First-principles data

We ran PBEsol+DMFT on NTiV [P4/mmm, no. 123] and found that its Sommerfeld coefficient is 7.710 mJ/(mol K²).

We ran PBEsol+DMFT on AlMo [P4/nmm, no. 129] and found that its Sommerfeld coefficient is 2.382 mJ/(mol K²).

We ran PBEsol+DMFT on Mo2Se7TeTi2 [Pm, no. 6] and found that its Sommerfeld coefficient is 22.98 mJ/(mol K²).

We ran PBEsol+DMFT on CoCuNi2 [R-3m, no. 166] and found that its Sommerfeld coefficient is 51.92 mJ/(mol K²).

We ran PBEsol+DMFT on Si2Ta3Ti [Fmm2, no. 42] (+0.5% biaxial strain in the (001) plane) and found that its Sommerfeld coefficient is 9.504 mJ/(mol K²).

When RuCuAl [I4mm] is calculated with PBEsol+DMFT, the Sommerfeld coefficient is 9.576 mJ/(mol K²).

When rock salt niobium carbide (NbC) is calculated with PBEsol+DMFT, the Sommerfeld coefficient is 1.826 mJ/(mol K²). In experiments on it, the Sommerfeld coefficient is 3 mJ/(mol K²) (from the normal state's heat capacity, on a pressed powder).

We ran PBEsol+DMFT on HfMoSi [Pnma] and found that its Sommerfeld coefficient is 3.579 mJ/(mol K²).

We ran PBEsol+DMFT on Ni2VZn [P4/mmm, no. 123] and found that its Sommerfeld coefficient is 8.768 mJ/(mol K²).

We ran PBEsol+DMFT on a CuNiZr2(001) slab [P21/m, no. 11] (5.9 Å film) and found that its Sommerfeld coefficient is 11.480 mJ/(mol K²).

We ran PBEsol+DMFT on Co2Cu3Ni2 [Imm2, no. 44] (-1.5% uniaxial strain along [001], other dimensions held) and found that its Sommerfeld coefficient is 117.32 mJ/(mol K²).

We ran PBEsol+DMFT on Fe4NiPt [P6/mmm, no. 191] (-2% biaxial strain in the (0001) plane) and found that its Sommerfeld coefficient is 129.72 mJ/(mol K²).

We ran PBEsol+DMFT on Ni5SnS2 [I4/mmm] and found that its Sommerfeld coefficient is 19.944 mJ/(mol K²).

We ran PBEsol+DMFT on Co9CuTaW [R3m, no. 160] and found that its Sommerfeld coefficient is 110.20 mJ/(mol K²).

When HfIr2Ti [P4/mmm, no. 123] is calculated with PBEsol+DMFT, the Sommerfeld coefficient is 6.304 mJ/(mol K²).

We ran PBEsol+DMFT on Fe4Ir3Ni [I4/mmm, no. 139] (remark: not the ground state) and found that its Sommerfeld coefficient is 79.384 mJ/(mol K²).

When Fe2OY [Imma, no. 74] (-1.5% uniaxial strain along [010]) is calculated with PBEsol+DMFT (remark: doubtful: the result may have an error that comes from the set-up or the analysis), the Sommerfeld coefficient is 57.44 mJ/(mol K²).

When Ba2PtNiS6 [Fm-3m] (at 3 GPa) is calculated with PBEsol+DMFT, the Sommerfeld coefficient is 26.70 mJ/(mol K²).

We ran PBEsol+DMFT on the (001) surface of Ni2Cu [C2/c] (8.1 Å film) and found that its Sommerfeld coefficient is 55.92 mJ/(mol K²).

We ran PBEsol+DMFT on Dy2Ni2Te [P-6m2, no. 187] and found that its Sommerfeld coefficient is 13.290 mJ/(mol K²).

We ran PBEsol+DMFT on Co6GeNi [P-6m2, no. 187] and found that its Sommerfeld coefficient is 85.68 mJ/(mol K²).

We ran PBEsol+DMFT on the (100) facet of cobalt monosilicide (CoSi) [Pnma, no. 62] (5.3 Å film) and found that its Sommerfeld coefficient is 28.40 mJ/(mol K²).

When iron arsenide (FeAs) [I41md, no. 109] is calculated with PBEsol+DMFT, the Sommerfeld coefficient is 16.076 mJ/(mol K²).

We ran PBEsol+DMFT on AuCo2Cu2In [P3m1, no. 156] (at 4 GPa) and found that its Sommerfeld coefficient is 44.100 mJ/(mol K²).

We ran PBEsol+DMFT on Fe2NiPdTe8 [C2/m, no. 12] (on the lattice of Fe2PdPtTe8) and found that its Sommerfeld coefficient is 45.96 mJ/(mol K²).

When Ni8Ru [I4/mmm, no. 139] is calculated with PBEsol+DMFT, the Sommerfeld coefficient is 86.175 mJ/(mol K²).

We ran PBEsol+DMFT on Hf3Si4V [Pmmm, no. 47] and found that its Sommerfeld coefficient is 14.552 mJ/(mol K²).

When the (100) surface of Ir3Co [Imm2] (5.4 Å film) is calculated with PBEsol+DMFT, the Sommerfeld coefficient is 36.240 mJ/(mol K²).

When the (100) surface of Pt2Ni [I4/mmm] (5.4 Å film) is calculated with PBEsol+DMFT, the Sommerfeld coefficient is 29.703 mJ/(mol K²).

When MoS6SnV [P3m1, no. 156] (at 3 GPa) is calculated with PBEsol+DMFT, the Sommerfeld coefficient is 23.445 mJ/(mol K²).

We ran PBEsol+DMFT on chromium gallium carbide MAX phase (Cr2GaC) (+1% uniaxial strain along [0001]) and found that its Sommerfeld coefficient is 10.344 mJ/(mol K²). Experimentally, unstrained Cr2GaC (Cr2AlC type, P63/mmc) has a Sommerfeld coefficient of 20.248 mJ/(mol K²) (specific heat).

When C6Si3Ta2Ti [P3m1, no. 156] (+1% biaxial strain in the (11-20) plane) is calculated with PBEsol+DMFT, the Sommerfeld coefficient is 14.89 mJ/(mol K²).